Simulation summary

Compound, Symmetry, System, experimental value, Functional, Remark, Result
ZnSn0.625Ge0.375P2, "I-42d, no. 122", random solid solution, -, r2SCAN, -, heat of formation -0.27 eV per atom
monoclinic Y2SbH3, "C2/m, no. 12", -, -, r2SCAN, -, E_hull 28 meV atom⁻¹; cohesive energy (E_coh) 3.88 eV per atom; ρ 5.38 g cm⁻³; formation energy with SOC -0.915 eV per atom
NbOBr2, C2, at 300 K, -, r²SCAN+rVV10, -, κ-weighted median phonon group velocity for transport along the most conductive direction 4.8 km/s; median lifetime of phonons carrying heat along the best-conducting direction 3.9 ps
monoclinic Sr3Pt7Zn2, "C2/m, no. 12", "neutral platinum-on-zinc antisite defect, 48-atom supercell, referenced to the pure elements", -, PBEsol, -, formation energy E_f 0.72 eV
LuZr, P-6m2, -, -, r2SCAN, -, largest atom-resolved magnetic moment 0.03 Bohr magnetons; saturation magnetization 0.02 T; abs(P(E_F)) 9 %
Th2C3, I-43d, -, -, "r²SCAN, from the optical spectrum", -, conduction-electron plasma energy 2.23 eV
monoclinic Ge, "C2/m, no. 12", -, -, HSE06, -, N(E) within ~0.4 eV of E_F 0.400 states/eV per atom
rhombohedral Rb4SeTe, "R-3m, no. 166", -, -, PBEsol, -, "wavenumber of the lowest-lying optical phonon at the Brillouin zone centre (negative if imaginary) 35.62 cm^-1; orientationally averaged electronic relative permittivity ε_r,∞ 3.479; isotropically averaged refractive index n(λ → ∞) 1.865"
orthorhombic MgGaSn2, "Cmmm, no. 65", -, -, r2SCAN, -, plasma energy 9.07 eV; root mean square (RMS) electron velocity on the Fermi surface 13.1 ×10⁵ m/s; product of resistivity and mean free path 8.27 ×10⁻¹⁶ Ω m²; smallest intraband plasma frequency 8.22 eV; largest principal value of ω_p 9.61 eV; ρλ product along the best axis 7.58 ×10⁻¹⁶ Ω m²
Sr2WInO6, Fm-3m, -, -, PBEsol, -, G_VRH 61.97 GPa; modulus of elasticity (Hill average) 165.2 GPa; elastic constant C11 291.1 GPa; elastic constant C12 101.1 GPa; elastic constant C44 46.25 GPa; VRH Poisson's ratio 0.333
tetragonal Mn4FeIr3, "I4/mmm, no. 139", -, -, LDA, -, N(E) within ~0.2 eV of E_F 0.876 states/eV per atom; spin polarisation in the vicinity of the Fermi level 54.20 %; highest spin magnetic moment among all atomic sites 2.813 Bohr magnetons; magnetocrystalline anisotropy per atom (positive favours an easy axis over an easy plane) 0.299 meV atom⁻¹; magnetocrystalline anisotropy energy density (positive for an easy axis) 3.848 MJ/m³; M_orb for the most magnetic atomic species 0.094 Bohr magnetons
"amorphous SiC:H (88 at.% Si, 7 at.% C and 5 at.% H, density 2.243 g/cm³)", -, -, -, r²SCAN+rVV10, a learned potential made the glass; this method failed its lab check; its conductivities tend to be low, Allen-Feldman thermal conductivity at 300 K 0.724 W/(m K); thermal diffusivity (300 K) 0.433 mm²/s
molybdenum (110) deposited on barium tungstate (001), -, -, -, r²SCAN+rVV10, this method failed a lab check: a work of adhesion's change between two substrates, interfacial work of separation 1.32 J m-2; W_ad (capped at 2γ_metal) 1.32 J m-2; angle of contact 128 deg
monoclinic Ba2Cd(HPO4)2(H2PO4)2, "P21/c, no. 14", "(100) face, outermost layer HO (out of HO2), subsurface H, half a layer of O, half a layer of O, P, O (out of HO2) and H", -, r2SCAN, -, calculated surface bandgap E_g 4.26 eV
cubic Ca4Rh7Sn6, "Im-3m, no. 229", -, -, r2SCAN, -, mean atomic volume 19.8 Å^3/atom
trigonal Ni2Ga2Pb, "P-3m1, no. 164", -, -, HSE06, -, wavenumber of the lowest-lying optical phonon at the Brillouin zone centre (negative if imaginary) 80.57 cm^-1
Ba2MgGa2P4, C2/m, -, -, r2SCAN, -, heat of formation -0.89 eV per atom
orthorhombic BaZnMnTe3, "Cmcm, no. 63", -, -, r²SCAN+rVV10, -, root-mean-square displacement of Ba along one axis at 298 K 0.131 Å; root-mean-square displacement of Zn along one axis at 298 K 0.122 Å; root-mean-square displacement of Mn along one axis at 298 K 0.140 Å; root-mean-square displacement of Te along one axis at 298 K 0.116 Å
monoclinic CuTiTeO6, "C2/c, no. 15", -, -, r²SCAN+U, -, average Cu Bader charge 1.35 e; average Ti Bader charge 2.39 e; average Te Bader charge 3.44 e; average O Bader charge -1.20 e
triclinic Au10Ga2Bi, "P-1, no. 2", -, -, r2SCAN, -, Au 5d PDOS at E_F (states/eV/Au atom) 0.084; Ga 4s PDOS at E_F (states/eV/Ga atom) 0.12; Ga 4p PDOS at E_F (states/eV/Ga atom) 0.31; Bi 6s PDOS at E_F (states/eV/Bi atom) 0.021; Bi 6p PDOS at E_F (states/eV/Bi atom) 0.76
monoclinic Rb2ThUN4, "P2/m, no. 10", -, -, r2SCAN, -, minimum uranium–nitrogen bond distance d_min 2.13 Å; minimum thorium–nitrogen bond distance d_min 2.43 Å; minimum rubidium–nitrogen bond distance d_min 3.04 Å
rhombohedral BaMoF6, "R-3, no. 148", -, -, r²SCAN+U, -, "pressure coefficient of the band gap dE_g/dP 6.6 meV/GPa; calculated volumetric deformation potential of the energy gap -0.06 eV; calculated direct-gap volume deformation potential a_V -0.15 eV; relative change in magnetic moment per unit volumetric strain, (dM/M)/(dV/V) 0.00; B 9.6 GPa"
double perovskite Sr2ScSbO6, "P21/c, no. 14", "nitrogen at the oxygen position, Wyckoff position 4e at (0.31, 0.23, 0.03)", -, r²SCAN with HSE06 band edges, -, 0–0 transition energy for electron capture starting from charge state 0 3.41 eV; reorganization energy for electron capture by the q = 0 defect 1.14 eV; average phonon energy for electron capture in charge state 0 58 meV; lower bound on the HR factor for electron capture at charge 0 19.7; vertical emission energy for radiative electron capture by the 0 state 2.26 eV
Li3Mn3Sn2, Cmmm, -, -, r2SCAN, -, largest atom-resolved magnetic moment 4.05 Bohr magnetons; saturation magnetization 0.00 T; abs(P(E_F)) 0.00 %; min(E_non-FM) − E_FM -84.6 meV per magnetic atom
DyCu2Si2, I4/mmm, -, -, PBEsol, -, mean atomic volume 15.3 Å^3/atom
orthorhombic VFeAs2, "Pmc21, no. 26", -, -, r2SCAN, -, Fermi-level density of states 0.40 per eV per atom
zircon LuVO4, -, "nitrogen at the oxygen position, in the growth environment that most promotes this defect", -, r²SCAN with HSE06 band edges, -, energy of formation for net charge +1 with the electron chemical potential at the VBM 1.64 eV; energy of formation for net charge 0 with the electron chemical potential at the VBM 3.02 eV; energy of formation for net charge -1 with the electron chemical potential at the VBM 5.29 eV
triclinic HgGaAlSeTe3, "P1, no. 1", -, -, PBEsol, doubtful, total (electronic + ionic) dielectric constant 13.9
tetragonal Sr3Ru2O7, -, -, -, r2SCAN, -, ρ 6.08 g cm⁻³; energy relative to the most stable decomposition products 6 meV atom⁻¹; cohesive energy (E_coh) 5.38 eV per atom; DOS at the Fermi level 0.18 per eV per atom
orthorhombic Nb6NiC4, "Cmcm, no. 63", -, -, r2SCAN, -, unscreened intraband plasma energy 2.53 eV; minimum Drude plasma frequency over polarization directions 2.03 eV; lowest plasmon energy 21.87 eV; solar absorptance at zero transmittance 43 %; daylight transmission at 10 nm thickness 23 %; width of the hyperbolic region 0.00 eV
film of LaMg2 (110) on aluminum antimonide (110), -, -, -, r²SCAN+rVV10, -, minimum interfacial distance 2.71 Å; dipole potential step across the interface -1.23 eV
β-Ga2O3, C2/m, -, "shear modulus 79.9 GPa (single crystal, resonant ultrasound spectroscopy), Young's modulus 228 GPa (β, 298 K, Voigt average of measured single-crystal stiffnesses), Poisson's ratio 0.295 (β, Voigt average from measured single-crystal stiffnesses)", MS2, -, G_iso 73.4 GPa; effective isotropic Young modulus Y 193 GPa; isotropic Poisson ratio ν 0.315; elastic constant C11 229 GPa; elastic constant C12 122 GPa; elastic constant C13 132 GPa